- Cs2Li2UTe4 in C2/m, No. 12: r2SCAN+rVV10 energy above the convex hull 0.0 meV/atom, atomization energy per atom 3.57 eV per atom, calculated density 5.36 g/cm³, formation enthalpy with spin-orbit coupling -1.256 eV per atom
- Ba2AgCuS4 in P4/mmm, No. 123: PET-OMAD-S (machine-learned potential) V/N 24.2 Å^3/atom
- rhombohedral bismuth triselenide in R-3m, No. 166, uniaxial [11-20] strain of +1%: r2SCAN+D3(BJ) V/N 29.1 Å^3/atom; vs experiment: unstrained Bi2Se3 (R-3m): volume 28.38 Å³/atom (diffraction)
- cubic Li(110) on a cubic Cr3Si(100) substrate, lattice match 2: r2SCAN+rVV10 work of separation (WoS) 2.22 J m⁻², minimum atom–atom distance between film and substrate 2.59 angstrom, work function difference (Li minus Cr3Si) -1.61 eV